When NiS2 (Pa-3, 12 atoms per cell, diffraction) is measured, the unit cell volume is 184 Å³, or 15.33 Å³ per atom.
When MgO (Fm-3m, Z = 4, powder, X-ray diffraction) is measured, the unit cell volume is 74.62 Å³, or 9.33 Å³ per atom.
Researchers measured Rb2PbCl6 (Fm-3m, 36 atoms per cell, experimental value quoted from earlier work) and found that its unit cell volume is 1060 Å³, or 29.43 Å³ per atom.
When BiF3 (P-43m, 16 atoms per cell, diffraction) is measured, the unit cell volume is 200.5 Å³, or 12.53 Å³ per atom.
Researchers measured MgMn6Ge6 (P6/mmm, Z = 1, X-ray powder diffraction) and found that its unit cell volume is 189.7 Å³, or 14.59 Å³ per atom.
When SrAg2Ge2 (I4/mmm, Z = 2, single crystal, single-crystal X-ray diffraction) is measured, the unit cell volume is 214.9 Å³, or 21.49 Å³ per atom.
When CoBe (CsCl type, Pm-3m, Z = 1) is measured, the unit cell volume is 17.88 Å³, or 8.94 Å³ per atom.
Researchers measured C8H3O4Pb (C2/m, 64 atoms per cell, 298 K, diffraction) and found that its unit cell volume is 723.6 Å³, or 11.31 Å³ per atom.
When Cr2CdSe4 (Fd-3m, 56 atoms per cell, diffraction) is measured, the unit cell volume is 1236 Å³, or 22.07 Å³ per atom.
When MnSiN2 (orthorhombic wurtzite-derived (beta-NaFeO2 type), Pna21, 16 atoms per cell, 295 K, Pna21 setting, synchrotron powder XRD) is measured, the unit cell volume is 174.2 Å³, or 10.88 Å³ per atom.
When V3Pb2O9 (P1, Z = 2, 293 K, diffraction) is measured, the unit cell volume is 379.4 Å³, or 13.55 Å³ per atom.
When NaPt2 (C15 Cu2Mg type, Fd-3m, Z = 8) is measured, the unit cell volume is 418.5 Å³, or 17.44 Å³ per atom.
Researchers measured PdSb2 (C2 (pyrite type), Pa-3, Z = 4, diffraction) and found that its unit cell volume is 268.3 Å³, or 22.36 Å³ per atom.
Researchers measured TbBi2IO4 (P4/mmm, Z = 1, diffraction) and found that its unit cell volume is 146.6 Å³, or 18.33 Å³ per atom.
Researchers measured NaZr2(PO4)3 (R-3c, hexagonal axes, 108 atoms per cell) and found that its unit cell volume is 1526 Å³, or 14.13 Å³ per atom.
Researchers measured Cu3Ti2 (tetragonal, P4/nmm, Z = 2) and found that its unit cell volume is 136.7 Å³, or 13.67 Å³ per atom.
Researchers measured LaFe2Si2 (I4/mmm, 10 atoms per cell, X-ray diffraction) and found that its unit cell volume is 165.7 Å³, or 16.57 Å³ per atom.
When ThNi2Ge2 (ThCr2Si2 type, I4/mmm, 10 atoms per cell) is measured, the unit cell volume is 167.5 Å³, or 16.75 Å³ per atom.
When CaSn3 (cP4, Pm-3m, Z = 1) is measured, the unit cell volume is 106.5 Å³, or 26.62 Å³ per atom.
Researchers measured HgGa2Se4 (defect chalcopyrite, I-4, 14 atoms per cell, 298 K) and found that its unit cell volume is 352.1 Å³, or 25.15 Å³ per atom.
When SnH8C2Br3N (Pbca, 120 atoms per cell, diffraction) is measured, the unit cell volume is 1844 Å³, or 15.36 Å³ per atom.
When ThTaN3 (Pm-3m, 5 atoms per cell, diffraction) is measured, the unit cell volume is 64.96 Å³, or 12.99 Å³ per atom.
When Fe2CoO4 (Fd-3m, Z = 8, polycrystal, 295 K, X-ray diffraction) is measured, the unit cell volume is 589.5 Å³, or 10.53 Å³ per atom.
When YMnO3 (hexagonal, LuMnO3 type, P63cm, 30 atoms per cell, 298 K, cooled from 1100 °C, X-ray diffraction) is measured, the unit cell volume is 370.7 Å³, or 12.36 Å³ per atom.
Researchers measured UGa5Ni (HoGa5Co type, P4/mmm, Z = 1) and found that its unit cell volume is 121.8 Å³, or 17.40 Å³ per atom.
Researchers measured AgH6C6O4Cl (Cmcm, 72 atoms per cell, 78 K, diffraction) and found that its unit cell volume is 737.8 Å³, or 10.25 Å³ per atom.
Researchers measured Ce12InPt7 (I4/mcm, Z = 4, diffraction) and found that its unit cell volume is 2130 Å³, or 26.62 Å³ per atom.
Researchers measured GeTe (Fm-3m, Z = 4, diffraction) and found that its unit cell volume is 217.3 Å³, or 27.16 Å³ per atom.
Researchers measured BaO (Fm-3m, Z = 4, 298 K, stoichiometric, second camera, X-ray diffraction) and found that its unit cell volume is 170 Å³, or 21.24 Å³ per atom.
When YAl3 (BaPb3 type, R-3m, hexagonal axes, 36 atoms per cell) is measured, the unit cell volume is 702.3 Å³, or 19.51 Å³ per atom.
When YPt3 (Pm-3m, 4 atoms per cell) is measured, the unit cell volume is 67.72 Å³, or 16.93 Å³ per atom.
Researchers measured Sn2Pd (tetragonal, I41/acd, 48 atoms per cell, powder XRD) and found that its unit cell volume is 1027 Å³, or 21.39 Å³ per atom.